Experimental results

Q: What unit cell volume has been measured for Nd2Ir2O7 (pyrochlore, Fd-3m, Z = 8, polycrystal, X-ray refinement)?
A: 1117 Å³, or 12.69 Å³ per atom.

Task: give the experimental result for Co4Ta2O9 (P-3c1, 30 atoms per cell, powder, 295 K, X-ray diffraction).
Answer: unit cell volume 327.8 Å³, or 10.93 Å³ per atom

Q: What unit cell volume has been measured for ZrO2 (tetragonal, P42/nmc, Z = 2)?
A: 69.83 Å³, or 11.64 Å³ per atom.

Task: give the experimental result for CeRh3C (cubic perovskite, Pm-3m, Z = 1, powder XRD).
Answer: unit cell volume 71.27 Å³, or 14.25 Å³ per atom

Task: give the experimental result for C7H5Cl2FN2O3 (P-1, Z = 2, 173 K, diffraction).
Answer: unit cell volume 455.4 Å³, or 11.38 Å³ per atom

Task: give the experimental result for Ni2MnGa (L2_1 Heusler, Fm-3m, Z = 4, austenite, above martensitic transformation, approximate, neutron diffraction).
Answer: unit cell volume 197.1 Å³, or 12.32 Å³ per atom

Task: give the experimental result for Ca(GaO2)2 (Pnma, Z = 4, laboratory powder XRD).
Answer: unit cell volume 287.7 Å³, or 10.27 Å³ per atom

Q: What unit cell volume has been measured for H8C5N2O (P-1, 32 atoms per cell, 293 K, diffraction)?
A: 312.3 Å³, or 9.76 Å³ per atom.